Simulation summary

r2SCAN meta-GGA gives LaTiPd$_6$ (P4/mmm, #123) a bulk modulus of 147 GPa.

r2SCAN meta-GGA gives Ti4Mo3Pd (Pmmm) a mean Bader charge (Ti) of 1.16 e, a mean Bader charge (Mo) of -1.05 e and a mean Bader charge (Pd) of -1.49 e.

r²SCAN+rVV10 gives the CuCdGaS$_3$ (5 1 $\bar{2}$) surface (Cm, #8) a surface energy of 0.65 J/m2.

r²SCAN+rVV10 gives Cs$_4$HTeI (I4mm, #107) an electron density of states mass of 0.43 m_e, an effective density of conduction states at 300 K of 7e+18 per cm³, a distance to the next conduction band of 0.26 eV, a hole mass of 2.7 m_e, a hole density of states mass of 6.0 m_e and an effective density of valence states at 300 K of 3.7e+20 per cm³.

r²SCAN with HSE06 band edges gives a film of CoSr on a-Al$_2$O$_3$ (remark: a learned potential made the glass; doubtful) a hole barrier of 5.11 eV.

r2SCAN meta-GGA predicts that Sr$_3$Au$_2$ (R$\bar{3}$, #148) has a vibrational free energy (50 K) of 12 meV/atom, a vibrational free energy (100 K) of 1 meV/atom, a vibrational free energy (200 K) of -35 meV/atom, a vibrational free energy (298 K) of -84 meV/atom, a vibrational free energy (600 K) of -278 meV/atom and a vibrational free energy (1000 K) of -596 meV/atom.

DFT (PBEsol) gives MgZn$_2$O$_3$ (P3m1, #156) (uniaxial strain ε = +1.2% along [11$\bar{2}$0]) a calculated smallest direct gap of 1.140 eV. As measured, MgZn2O3 (alloy, P63mc) has a band gap of 3.99 eV (film, optical transmission).

r²SCAN+rVV10 predicts that Ge$_5$SbTe$_7$ (Cm, #8) has a density of 6.27 g/cm³.

r²SCAN+rVV10 with HSE06 band edges gives monolayer ZrS2 on PtTe (remark: this method failed a lab check: a barrier's change between two contacts, against spectra) an electron barrier of 0.29 eV and a hole barrier of 1.696 eV.

r²SCAN+rVV10 shifted to the HSE06 gap predicts that PuBr$_3$F (P1, #1) has a refractive index at 589 nm (at 9° from c) of 2.03, a refractive index at 589 nm (at 15° from b) of 2.12 and a refractive index at 589 nm (nearly perpendicular to the bc plane) of 2.24.

r²SCAN with HSE06 band edges predicts that a F dopant on a Se site (FSe) in Cu$_2$Al$_2$TeSe$_3$ (C2, #5) (Wyckoff 4c, x = 0.25, y = 0.26, z = 0.75, in the chemical potential limit that most favors the defect) has a formation energy with Fermi level in mid gap of 2.16 eV.

PET-MAD-S 1.6 (machine-learned potential) predicts that Ti$_3$Ta$_3$Al$_2$C$_4$ (P3m1, #156) has a lowest optical phonon at the zone centre (negative if imaginary) of 55.88 cm⁻¹.

r2SCAN meta-GGA predicts that NiPdGe (P4/nmm, #129) has a highest phonon frequency of 307 cm-1, a mean phonon frequency of 173 cm-1, a Debye temperature of the mean phonon frequency of 332 K, a widest phonon gap of 0 cm-1, a zero point energy of 32.2 meV/atom and an isochoric specific heat at 298 K of 0.295 J/(g K).

r²SCAN+rVV10 predicts that Cs$_3$As$_2$Cl$_9$ (P$\bar{3}$m1, #164) has an energy of formation of -1.61 eV/atom.

r²SCAN+rVV10 gives the (114) surface of Ba2PdHO2 (Immm) a surface energy of 0.97 J/m2.

PET-OMat-S+D3(BJ) (machine-learned potential) gives the CsVO$_3$ (0 1 0) surface (Pbcm, #57) (18.2-Å-thick slab) a surface energy of 0.25 J/m2.

r2SCAN meta-GGA predicts that beta′-AgZn (Pm-3m) has a phonon-limited resistivity at 300 K of 5.4 μΩ cm. In the lab, AgZn (phase not stated) shows a resistivity of 6.2 μΩ cm (298 K).

PET-OMat-S (machine-learned potential) gives yuanjiangite (AuSn) (-1.2% equibiaxial strain in (0001)) an energy relative to the unstrained cell of 2.102 meV/atom and a mean in-plane stress, positive in tension of -1.232 GPa.

r²SCAN+rVV10 gives Ba2TiSe2S2 (I4/mmm) a field gradient Vzz (Ba) of 0.22 ×10²¹ V/m², a field gradient's asymmetry (Ba) of 0.00, a quadrupole coupling size (Ba) of 1.28 MHz, a highest NQR line (Ba) of 0.642 MHz, a field gradient Vzz (Ti) of 0.63 ×10²¹ V/m² and a field gradient's asymmetry (Ti) of 0.00.

HSE06 hybrid DFT gives Al on La's site next to interstitial O in hexagonal La2O3 (P-3m1) a transition level above valence band (+1/0) of 1.09 eV, a transition level below conduction band (+1/0) of 4.21 eV, a transition level above valence band (0/-2) of 1.99 eV and a transition level below conduction band (0/-2) of 3.31 eV.

TM gives Pd$_2$Zn$_3$ (P$\bar{3}$m1, #164) (remark: doubtful: the cell isn't fully relaxed) a density of states within about 0.2 eV of the Fermi level of 0.380 states/eV per atom.

r2SCAN meta-GGA gives Zr$_6$CO (R32, #155) a shear modulus of 60 GPa and a Young's modulus of 155 GPa.

r²SCAN+rVV10 gives CsSbBr$_4$ (P2$_1$/c, #14) a mean Bader basin volume (Cs) of 39.2 Å³, a mean Bader basin volume (Sb) of 23.0 Å³ and a mean Bader basin volume (Br) of 40.0 Å³.

WC gives L12 TiPd3 (Pm-3m) (remark: doubtful: the average over energy may be far from the value at the Fermi level itself, and can even change the other way) a density of states within about 0.2 eV of the Fermi level of 0.593 states/eV per atom and a mean Fermi velocity of 2.007 10⁵ m/s.